Values from experiment

## Ba3Cr2O8 (R-3m, hexagonal axes, Z = 3, 296 K, diffraction)
Experimental results
conventional cell volume: 611.3 Å³, or 15.68 Å³ per atom

## K2Hg3S3O10 (Pnma, Z = 4, 298 K, diffraction)
Experimental results
conventional cell volume: 1186 Å³, or 16.47 Å³ per atom

## CdH14C4SN2Cl2O5 (P21, Z = 2, 293 K, diffraction)
Experimental results
conventional cell volume: 591.1 Å³, or 10.19 Å³ per atom

## C2H5O2N (P212121, Z = 8, diffraction)
Experimental results
conventional cell volume: 649 Å³, or 8.11 Å³ per atom

## Cs2TlBr5 (Pnma, 64 atoms per cell, diffraction)
Experimental results
conventional cell volume: 2428 Å³, or 37.94 Å³ per atom

## MgF2 (tetragonal, P42/mnm, Z = 2, 298 K)
Experimental results
conventional cell volume: 65.23 Å³, or 10.87 Å³ per atom

## CrTe (NiAs type, P63/mmc, Z = 2)
Experimental results
conventional cell volume: 85.25 Å³, or 21.31 Å³ per atom

## K3P (Na3As type, P63/mmc, 8 atoms per cell)
Experimental results
conventional cell volume: 281.9 Å³, or 35.24 Å³ per atom

## LaSb5O12 (R-3m, hexagonal axes, Z = 3, single crystal, 295 K, single-crystal XRD)
Experimental results
conventional cell volume: 753.9 Å³, or 13.96 Å³ per atom

## RbCl (Fm-3m, Z = 4, 293 K, X-ray back-reflection)
Experimental results
conventional cell volume: 286.2 Å³, or 35.77 Å³ per atom

## RbNdTe2 (R-3m, hexagonal axes, 12 atoms per cell, diffraction)
Experimental results
conventional cell volume: 464.4 Å³, or 38.70 Å³ per atom

## C4H4BrO3 (P21/c, 48 atoms per cell, 293 K, diffraction)
Experimental results
conventional cell volume: 558.9 Å³, or 11.64 Å³ per atom